First-principles data

formula	space group	case	method	remark	result	observed
SnPb2SiO8	No. 12	-	PBEsol	-	lowest zone-centre optic mode frequency (negative when imaginary) 64.24 cm⁻¹	-
Sb2AsTe	No. 166	-	r2SCAN+rVV10	metallic, and in good metals electrons carry most of the heat	electronic thermal conductivity at 300 K from the Wiedemann–Franz law (PBEsol+SOC) 39 W/(m K); B/G 4.28; longitudinal speed of sound 3.56 km/s; v_t 1.50 km/s; mean sound speed 1.70 km/s; T_D 168 K; glass limit of κ_lat 0.40 W/(m K)	-
rhombohedral NiBr2(0001)/cubic Si(110) stack	-	-	r2SCAN+rVV10 with HSE06 band edges	-	valence band step from the substrate to the film -1.66 eV; conduction band step from the substrate to the film 0.509 eV	-
fluorite-type PtAl2	Fm-3m	(311) surface, 3.6 Å film	BEEF-vdW	-	N(E) within ~0.2 eV of E_F 0.713 states/eV per atom	-
Pd6GeSb	P4/mmm	-	r2SCAN	metallic, and in good metals electrons carry most of the heat	B/G 3.31; longitudinal speed of sound 4.58 km/s; v_t 2.13 km/s; mean sound speed 2.40 km/s; T_D 286 K; glass limit of κ_lat 0.79 W/(m K)	-
B-Ta2O5	C2/c	B on O's site, site 8f at 0.11 0.45 0.97, in the growth that favours it most	r2SCAN with HSE06 band edges	further charges may be stable	E_f(q = +3, E_F = E_VBM) -7.37 eV; E_f(q = +1, E_F = E_VBM) 0.66 eV; E_f(q = 0, E_F = E_VBM) 4.58 eV; E_f(q = -1, E_F = E_VBM) 8.79 eV; E_f(q = -2, E_F = E_VBM) 12.89 eV	-
SrPdGe2Si	No. 107	-	r2SCAN	-	reflectivity (450 nm) 48 %; reflectivity (550 nm) 47 %; reflectivity (633 nm) 49 %; reflectivity (650 nm) 50 %	-
MgCo2B2	No. 139	(100) slab, 3.4-Å-thick slab	AM05	-	work function φ 3.63 eV	-
BaRh3Si2	Imma	-	r2SCAN	-	mean atoms-in-molecules (AIM) basin volume for Ba 22.1 Å³; mean atoms-in-molecules (AIM) basin volume for Rh 18.7 Å³; mean atoms-in-molecules (AIM) basin volume for Si 12.2 Å³	-
Ti2Co5SiB2	No. 127	-	r2SCAN	-	ρλ along the worst axis 42.7 ×10⁻¹⁶ Ω m²; transport spin polarisation 100 %	-
Ni6Zn2CN	P4/mmm	-	r2SCAN	-	unscreened Drude plasma energy 3.23 eV; minimum unscreened ħω_p over polarizations 2.92 eV; position of the lowest plasmon resonance 15.97 eV; solar-weighted absorptance of an optically thick sample 48 %; daylight transmission at 10 nm thickness 33 %; width of the hyperbolic region 0.00 eV	-
Pd5Ge	C2/m	on the lattice of Cu5Ge	PBEsol	without LO-TO splitting	highest phonon wavenumber at q = 0 (without LO–TO splitting) 348 cm⁻¹	-
Sc4Pd3Pt	No. 166	-	r2SCAN	metallic, and in good metals electrons carry most of the heat	B/G 3.12; longitudinal speed of sound 4.77 km/s; v_t 2.26 km/s; mean sound speed 2.54 km/s; T_D 290 K; glass limit of κ_lat 0.76 W/(m K)	-
Au3AsTe4	No. 121	-	r2SCAN	without LO-TO splitting	highest phonon wavenumber at q = 0 (without LO–TO splitting) 170 cm⁻¹	-
Sc6Ag5Sn	No. 71	-	r2SCAN	-	mean atoms-in-molecules (AIM) basin volume for Sc 12.2 Å³; mean atoms-in-molecules (AIM) basin volume for Ag 27.7 Å³; mean atoms-in-molecules (AIM) basin volume for Sn 32.6 Å³	-
rock salt cadmium(II) telluride	-	(111) biaxial strain, ε = -0.75%	PBEsol	-	N(E) within ~0.2 eV of E_F 0.461 states/eV per atom; average v_F 6.012 10⁵ m/s; strain energy 0.719 meV atom⁻¹; direction-averaged in-plane stress σ_ip (positive for tension) -0.530 GPa	-
Ti3Pd3Ge2Si	P-62m	(10-10) surface, 11.3 Å film	HSE06	doubtful: it includes the strain energy of another functional's geometry	surface formation energy 2.14 J m⁻²	-
Sr2Zn2In5Ga	No. 38	-	PBEsol	-	longitudinal acoustic velocity (polycrystalline average) 3.600 km/s; polycrystalline transverse sound velocity 2.021 km/s; Θ_D (elastic) 231.1 K	-
Cr4Mn5Al	No. 123	-	r2SCAN + SOC	-	μ₀M_spin 0.53 T	-
KYb2F7	No. 65	-	HSE06	-	calculated bandgap 6.51 eV	-
CdTiO3	Pnma	-	r2SCAN	-	calculated smallest direct gap 2.61 eV	band gap = 2.8 eV (powder, diffuse reflectance)
vanadium(III) oxyfluoride	No. 14	-	r2SCAN+U	-	total magnetic moment per atom 0.00 Bohr magnetons per atom	-
novgorodovaite (Ca2(C2O4)Cl2·2H2O)	-	Cl vacancy (V_Cl), chemical potentials set by the host's decomposition products	r2SCAN with HSE06 band edges	further charges may be stable	E_f(q = +1, E_F = E_VBM) -1.28 eV	-
C2H6N10O2	No. 2	under 4 GPa	HSE06+D3(BJ)	-	calculated E_g (direct) 4.437 eV	-